First-principles data

According to HSE, monoclinic CsBa2VCl8 (P2/m, #10) has a calculated bandgap energy of 2.88 eV.

At the GGA-PBEsol level, tetragonal RhCu4Ag4 (I4/mmm, #139) shows a calculated bandgap energy of 0.00 eV.

At the HSE level, tetragonal Na4PuO5 (I4/m, #87) shows a calculated bandgap energy of 2.85 eV.

At the HSE12s level, tetragonal Mn5Ga2Ge (I-4m2, #119) (remark: not the ground state) shows a calculated bandgap energy of 0.00 eV.

According to HSE, cubic Sr2TiIrO6 (Fm-3m, #225) has a calculated bandgap energy of 0.00 eV.

According to r²SCAN, monoclinic PdAgO2 (P2/m, #10) has a calculated bandgap energy of 0.25 eV.

At the r²SCAN level, CaCu4Si2 (Cmmm) shows a calculated bandgap energy of 0.00 eV.

At the LDA level, tetragonal Sc3Au2Pt (P4/mmm, #123) shows a calculated bandgap energy of 0.00 eV.

According to r²SCAN, orthorhombic NiRh2 (Pnma, #62) has a calculated bandgap energy of 0.00 eV.

According to r2SCAN+rVV10, AgBi4S7 (Cm) has a calculated bandgap energy of 0.00 eV.

According to PBE0, B1 rubidium chloride has a calculated bandgap energy of 6.93 eV. Experimentally, RbCl (Fm-3m) has a band gap of 8.2 eV (NaCl type).

At the HSE level, the orthorhombic AlBiO4(100) surface (Cmmm, #65) (9.7 Å film) shows a calculated bandgap energy of 0.00 eV.

According to r2SCAN+SOC, Ba2TaPt4Si3 (P-4m2) has a calculated bandgap energy of 0.00 eV.

At the PBE0 level, orthorhombic palladium iodate (Pd(IO3)2) (Pbca, #61) shows a calculated bandgap energy of 3.87 eV.

At the HSE level, orthorhombic MgGa2SnN4 (Pmn2_1, #31) shows a calculated bandgap energy of 2.60 eV.

At the HSE level, orthorhombic InAl2N3 (Cmc2_1, #36) shows a calculated bandgap energy of 3.51 eV.

At the HSE level, monoclinic strontium tetrafluoroborate (Sr(BF4)2) (C2/m, #12) shows a calculated bandgap energy of 10.81 eV.

At the r2SCAN50 level, BeCd3S2Te2 (Cm) shows a calculated bandgap energy of 3.92 eV.

At the r2SCAN+U level, MgNi4O8 (R-3m) shows a calculated bandgap energy of 1.26 eV.

According to DD-r2SCANH, tetragonal LiAgB2S4 (I-4, #82) has a calculated bandgap energy of 3.39 eV.

According to HSE, cubic Ra2HgSn (Fm-3m, #225) has a calculated bandgap energy of 0.33 eV.

According to HSE, triclinic TlTiHF6 (P1, #1) has a calculated bandgap energy of 4.96 eV.

At the HSE level, rhombohedral cesium hexafluoroaluminate (Cs3AlF6) (R-3, #148) shows a calculated bandgap energy of 8.57 eV.

At the HSEsol level, tetragonal FeNi4Ge3 (P4/mmm, #123) shows a calculated bandgap energy of 0.00 eV.

At the r²SCAN level, Na3HgRu4O12 (R3) shows a calculated bandgap energy of 0.00 eV.

According to HSEsol, orthorhombic magnesium orthovanadate (Mg3V2O8) (Cmce, #64) has a calculated bandgap energy of 5.14 eV. As measured, it has an optical gap of 3.85 eV (fundamental absorption boundary, optical absorption).

At the r²SCAN level, tetragonal BaTiSi2O7 (P4bm, #100) shows a calculated bandgap energy of 3.89 eV.

According to r²SCAN, Pd4AuZn5 (P4/mmm) has a calculated bandgap energy of 0.00 eV.

According to GW (G0W0@r2SCAN), zircon-type scandium phosphate has a calculated bandgap energy of 8.01 eV. In the lab, it shows an optical gap of 7.5 eV (powder, exciton peak in VUV luminescence excitation spectrum).

According to HSE, rhombohedral Mn3WO6 (R3, #146) has a calculated bandgap energy of 2.82 eV.

At the rVV10 level, tetragonal TiNi2B2 (I4/mmm, #139) shows a calculated bandgap energy of 0.00 eV.

At the HSE level, tetragonal Cu2GaAlS4 (I-4, #82) shows a calculated bandgap energy of 2.61 eV.